Compound & Symmetry & System & Method & Calculated band gap [eV] & experiment \\
\hline
thortveitite-type V$_{2}$Zn$_{2}$O$_{7}$ & - & - & hybrid DFT (HSE06) & 3.52 & - \\
TlLiTe & F$\bar{4}$3m & - & hybrid DFT (HSE06) & 1.20 & - \\
Mg$_{2}$SrAs$_{2}$ & P$\bar{3}$m1 & on the lattice of SrCd2As2 & HSE06@PBE & 1.93 & - \\
SrNbO2N & Ima2 & no spin & r2SCANh & 2.62 & SrNbO2N (perovskite, I4/mcm): band gap 1.8 eV (powder, UV-vis diffuse reflectance spectroscopy) \\
TiCoI$_{5}$ & Cmme & - & r2SCAN+U+rVV10 & 1.41 & - \\
MnLa$_{3}$PO$_{3}$Te & P4/nmm & - & DFT (r2SCAN) & 1.06 & - \\
ScZn$_{2}$SbO$_{6}$ & R3 & - & G0W0 with spin-orbit coupling & 4.95 & - \\
W$_{2}$TaN$_{3}$ & P$\bar{6}$m2 & - & DFT (PBEsol) & 0.00 & - \\
fluorite CdF2 & Fm-3m & at 5 GPa & GW (G₀W₀@PBE) & 5.78 & CdF2 (Fm-3m) at ambient pressure: band gap 8.0 eV (approximate) \\
PbSi4C5 & R3m & - & HSE06+D3(BJ) & 1.18 & - \\
RhCuZn2 & Fm-3m & - & DFT (r2SCAN) & 0.00 & - \\
W$_{5}$Ge$_{3}$ & P6$_{3}$/mcm & +1% biaxial strain in the (10-10) plane & DFT (PBEsol) & 0.00 & - \\
YOBr & P4/nmm & - & r2SCAN+D4 & 5.01 & - \\
BaNiO2 & #63 & - & hybrid DFT (HSE06) & 2.61 & - \\
Zn$_{2}$HgF$_{6}$ & Pnnm & - & hybrid DFT (HSE06) & 3.88 & - \\
LiAsCl6 & R-3 & - & HSE06@PBE & 2.46 & - \\